C8H22I6N2Pb (P21/c)
functional: r²SCAN+rVV10
mean Bader basin volume (N): 13.2 Å³
mean Bader basin volume (H): 5.8 Å³
mean Bader basin volume (Pb): 26.5 Å³
mean Bader basin volume (C): 8.7 Å³
mean Bader basin volume (I): 51.3 Å³

Sr₂SnGe₂ (P4/mbm, no. 127)
functional: r2SCAN
states at Fermi level with spin-orbit coupling: 0.43 per eV per atom

Y₄Pd₃Ga₁₆ (P4/mmm, no. 123)
functional: r2SCAN
net moment: 0.00 μB/atom

ZrRuSi (P4/nmm)
functional: MACE-MPA-0 (machine-learned potential)
volume: 17.4 Å³/atom
experiment: ZrRuSi (P-62m): volume = 15.78 Å³/atom (diffraction)

LiVO₂(TeO₃) (P2₁2₁2₁, no. 19), molybdenum replacing vanadium (Mo_V)
functional: HSE06
remark: further charges may be stable
transition level above valence band (+1/0): 2.11 eV
transition level below conduction band (+1/0): 1.91 eV

Lu2PuO6 (Immm)
functional: r²SCAN shifted to the HSE06 gap
refractive index at long wavelengths: 2.54
electronic permittivity: 6.46
refractive index at 589 nm: 2.88
birefringence at long wavelengths: 0.189
birefringence at 589 nm: 0.319
onset of direct absorption at 1 per μm: 1.96 eV

Y3P2Se (Immm)
functional: r2SCAN
unscreened plasma energy of free electrons: 4.33 eV
least unscreened plasma energy over polarisations: 4.20 eV
lowest plasmon: 1.44 eV
width of clear window above plasmon: 0.46 eV
sunlight absorbed by an opaque piece: 59 %
daylight through a 10 nm film: 62 %

largely disordered PbTi on top of a-ZrO₂
functional: r2SCAN
remark: a learned potential made the glass; this method failed its lab check
effective work function: 3.712 eV

Ba2ScSbO6 (Fm-3m), O vacancy
functional: r²SCAN with HSE06 band edges
remark: further charges may be stable
emission width at 300 K (electron capture at charge +1): 0.69 eV

CaPbMgWO₆ (Pc, no. 7)
functional: r²SCAN+rVV10
bulk modulus: 149 GPa

ordered In₀.₈₇₅Al₀.₁₂₅As (F4̄3m, no. 216), carbon replacing arsenic (C_As), site 16e at 0.88 0.88 0.88, in the growth that favours it most
functional: r²SCAN+rVV10 with HSE06 band edges
formation energy with Fermi level in mid gap: 2.45 eV

In₂Te₅ (C2/m, no. 12)
functional: r²SCAN+rVV10
field gradient Vzz (In): -8.22 ×10²¹ V/m²
field gradient's asymmetry (In): 0.30
quadrupole coupling size (In): 154 MHz
highest NQR line (In): 25.4 MHz